Computed values

Task: estimate the HSE06 result for Ba2Zn4Bi3P [C222] (+3% biaxial strain in the (001) plane) (remark: doubtful).
Answer: N(E) within ~0.2 eV of EF 0.212 states/eV per atom and energy difference ΔE with respect to the unstrained lattice 11.97 meV per atom

Q: What does optB88-vdW give for D019 Ni3Sn ((0001) plane strained biaxially by +0.8%)?
A: The N(E) within ~0.2 eV of EF is 0.634 states/eV per atom, the energy difference ΔE with respect to the unstrained lattice is 1.430 meV per atom and the avg. in-plane stress (+ = tension) is 2.169 GPa.

Task: estimate the r2SCAN result for hexagonal LuAu2 [No. 191] (ε_[0001] = +1.2%, uniaxial).
Answer: N(E) within ~0.2 eV of EF 0.561 states/eV per atom, average electron speed at the Fermi level 6.253 10⁵ m/s, energy difference ΔE with respect to the unstrained lattice 1.071 meV per atom and uniaxial stress (tension positive) 1.284 GPa

Task: estimate the MS-B86bl result for cubic Co3RhAl4 [No. 229].
Answer: N(E) within ~0.2 eV of EF 0.384 states/eV per atom

Q: What does LDA give for monoclinic InCdAs2 [No. 10]?
A: The N(E) within ~0.2 eV of EF is 0.424 states/eV per atom and the average electron speed at the Fermi level is 6.981 10⁵ m/s.

Measurements on unstrained FeGe (P6/mmm) find an ordered moment of 1.6 μB (single crystal, for Fe, 4.2 K, single-crystal neutron diffraction).
Q: What does PBEsol give for hexagonal FeGe (ε_[11-20] = +1.6%, uniaxial)?
A: The N(E) within ~0.2 eV of EF is 0.825 states/eV per atom, the degree of spin polarisation around EF is -57.01 %, the max. atomic spin moment ms is 1.435 μB, the energy difference ΔE with respect to the unstrained lattice is 2.403 meV per atom and the uniaxial stress (tension positive) is 3.255 GPa.

Task: estimate the PBEsol result for cubic AuRh7 [No. 225] (ε_[110] = +1.2%, uniaxial).
Answer: N(E) within ~0.2 eV of EF 1.635 states/eV per atom, energy difference ΔE with respect to the unstrained lattice 2.168 meV per atom and uniaxial stress (tension positive) 4.029 GPa

Q: What does r2SCAN+SOC give for tetragonal SrY4Rh5 [No. 123] (remark: doubtful)?
A: The N(E) within ~0.2 eV of EF is 0.468 states/eV per atom.